First-principles data

When monoclinic Bi2Mo3O12 (P2_1/c, #14) is calculated with r2SCAN with spin–orbit coupling, the SOC-induced valence-band spin splitting is 0.00 meV, the spin-splitting parameter α of the valence band is 0.00 eV Å, the SOC-induced conduction-band spin splitting is 0.00 meV and the linear spin-splitting coefficient of the conduction band is 0.00 eV Å.
We ran DFT-LDA on beta-GaSe (P63/mmc) (+2% uniaxial strain along [11-20]) and found that its calculated VBM–CBM gap is 0.63 eV. In experiments on unstrained GaSe (P63/mmc), the band gap is 2.0 eV.